Simulation summary

r2SCAN+U predicts that Sr<sub>2</sub>Pb<sub>2</sub>CuFeO<sub>6</sub> (space group Pnc2, no. 30) has a volume of 15.6 Å³/atom. In experiments on Sr2Pb2CuFeO6 (Pnc2), the volume is 15.34 Å³/atom (diffraction).
r2SCAN+rVV10 gives C16H26NiO2S4 (space group P-1) a field gradient Vzz (Ni) of -16.9 ×10²¹ V/m², a field gradient's asymmetry (Ni) of 0.17, a quadrupole coupling size (Ni) of 66.4 MHz, a highest NQR line (Ni) of 33.3 MHz, a field gradient Vzz (O) of 14.5 ×10²¹ V/m² and a field gradient's asymmetry (O) of 0.28.
r2SCAN+U predicts that CeYbAl<sub>2</sub>O<sub>6</sub> (space group Imm2, no. 44) has a field gradient Vzz (Al) of -0.27 ×10²¹ V/m², a field gradient's asymmetry (Al) of 0.99, a quadrupole coupling size (Al) of 0.948 MHz and a highest NQR line (Al) of 0.251 MHz.
r²SCAN predicts that CsK<sub>2</sub>Ga<sub>9</sub> (space group I-4m2, no. 119) has a theoretical least direct gap of 0.43 eV.
HSE06+BSE gives FrKF<sub>2</sub> (space group R-3m, no. 166) a binding energy of the lowest direct exciton of 0.953 eV, an energy of the lowest bright exciton of 6.073 eV and a refractive index at 589 nm with excitons of 1.603.
revPBE+D3 gives α-yttrium a net magnetic moment of 0.00 μB/atom.
r2SCAN+rVV10 predicts that HfN(100) deposited on TmTl(100) has a work of separation of 2.58 J/m², a shortest distance across of 2.36 Å and a contact potential of -1.30 eV.
r²SCAN predicts that quaternary Heusler MnCoRhSn has a bulk modulus of 168 GPa.
r²SCAN gives Y<sub>4</sub>BS<sub>3</sub> (space group Cmmm, no. 65) a bulk modulus of 91 GPa.
r2SCAN+rVV10 gives C<sub>9</sub>H<sub>10</sub>Cl<sub>2</sub>N<sub>2</sub> (space group P-1, no. 2) a mean electron effective mass of 15.00 m_e.
r2SCAN+rVV10 gives KLi<sub>2</sub>AcAs<sub>2</sub> (space group P-3m1, no. 164) an energy above hull of 0.0 meV/atom, a cohesive energy of 3.43 eV/atom, a density of 4.67 g/cm³ and a formation energy with spin-orbit coupling of -1.073 eV/atom.
r²SCAN gives GdRh<sub>3</sub>Si<sub>2</sub> (space group P6/mmm, no. 191) a field gradient Vzz (Gd) of 7.98 ×10²¹ V/m², a field gradient's asymmetry (Gd) of 0.00, a quadrupole coupling size (Gd) of 245 MHz, a highest NQR line (Gd) of 123 MHz, a field gradient Vzz (Rh) of 4.12 ×10²¹ V/m² and a field gradient's asymmetry (Rh) of 0.01.
r²SCAN gives Hg<sub>2</sub>GeSiP<sub>4</sub> (space group I-4, no. 82) a field gradient Vzz (P) of -4.60 ×10²¹ V/m² and a field gradient's asymmetry (P) of 0.96.
r²SCAN predicts that Ba<sub>3</sub>Sr<sub>3</sub>AuZn<sub>2</sub> (space group Imm2, no. 44) has an energy above hull of 84 meV/atom, a cohesive energy of 2.20 eV/atom, a density of 4.67 g/cm³ and a formation energy with spin-orbit coupling of -0.216 eV/atom.
r²SCAN gives Ta<sub>6</sub>Ru<sub>5</sub>Rh (space group C2/m, no. 12) an interband ε2 (0.5 eV) of 71, an interband ε2 (0.75 eV) of 44, an interband ε2 (1 eV) of 37, an interband ε2 (1.25 eV) of 29, an interband ε2 (1.5 eV) of 29 and an interband ε2 (2 eV) of 30.
r2SCAN+SOC predicts that Mn3AgAs (space group P-4m2) has a net magnetic moment of 0.00 μB/atom.